Calculated properties

At the r2SCAN meta-GGA level, La4Ga2O9 (P21/c) shows an elastic tensor component C46 of 1.3 GPa.
Measurements on LiTa3O8 (C2/c) find a volume of 11.41 Å³/atom (diffraction). At the HSE06 hybrid DFT level, lithiotantite (LiTa3O8) shows an average volume per atom of 11.5 Å³ per atom.
According to r2SCAN meta-GGA, monoclinic BaBiBO4 (P21/m, #11) (remark: without LO-TO splitting) has a highest Γ-point phonon frequency of 925 cm-1.
According to r2SCAN+U, cubic SrCu3O4 (Pm-3n, #223) (remark: not an altermagnet) has a current spin polarization along the optimal direction of 0.00 %, a max. AM spin splitting of 0.00 eV and an average altermagnetic spin splitting of 0.000 eV.
According to r2SCAN meta-GGA, tetragonal YSc2SnC (P4/mmm, #123) has a formation energy per atom of -0.83 eV per atom.
According to r2SCAN with HSE06 band edges, antisite Ba on the Zr sublattice in tetragonal BaZrN2 (P4/nmm, #129) has a number of unpaired electrons (q = -1) of 1 and a number of unpaired electrons (q = -2) of 0.00.
At the r2SCAN+rVV10 with HSE06 band edges level, Fm-3m Al(110) on Cmc21 ZrGeTe4(010) (remark: this method failed a lab check: a barrier's change between two metals on one substrate) shows an E_c − E_F at the interface of 0.562 eV and an E_F − E_v at the interface of 0.0762 eV.
At the r2SCAN meta-GGA level, Hf substituting for W in Zr2W2C3 (R-3m) (1 in 8) shows a substitution energy E_sub of -0.97 eV.
At the r2SCAN meta-GGA level, TeO2 (Fdd2) shows a highest polar LO phonon frequency of 749 cm-1.
At the r2SCAN meta-GGA level, orthorhombic Ru3CuGa4 (Pmmm, #47) shows a shear modulus of 86.3 GPa, a Young's modulus of 225 GPa, a Poisson ratio of 0.30, a mass density of 9.94 g/cc, an inverse volume compressibility of 188 GPa and an elastic anisotropy index Aᵁ of 0.19.
According to r2SCAN meta-GGA, Hf5In4Al (P4/mmm) has a number of electrons in occupied 3p states per Al atom of 2.2 and an occupied Al 3p band centre relative to E_F of -2.98 eV.
According to r2SCAN+rVV10, orthorhombic GdThTe6 (Amm2, #38) has an average volume per atom of 31.0 Å³ per atom.